First-principles data

According to HSE06, RhCu2Al in I4/mmm has an average volume per atom of 12.8 Å³/atom. According to SOGGA11, CeCoGeH in P4/nmm has an average volume per atom of 14.6 Å³/atom. Experiment gives it a volume of 15.78 Å³/atom (diffraction). At the PBEsol level, Mg₄IrPtAl₂ in P6̄m2, No. 187 shows an average volume per atom of 17.5 Å³/atom. According to r²SCAN, SrPt₄Ge₂ in P4₂/mnm, No. 136 has an average volume per atom of 17.8 Å³/atom. According to r²SCAN, ordered Sr₀.₅Ca₀.₅MgAu₂ in R3̄m, No. 166 has an average volume per atom of 23.5 Å³/atom. At the r²SCAN level, barium aluminosilicate (BaAl₂Si₂O₈) in C2/c, No. 15 shows an average volume per atom of 14.2 Å³/atom. Measurements on BaAl2Si2O8 (P21/c) find a volume of 14.35 Å³/atom (diffraction). According to r²SCAN, Ca3Ni2In2 in Pbcm has an average volume per atom of 23.6 Å³/atom. At the GFN1-xTB (tight binding) level, ordered In₀.₂Al₀.₈P₀.₂As₀.₈ in R3m, No. 160 shows an average volume per atom of 22.5 Å³/atom.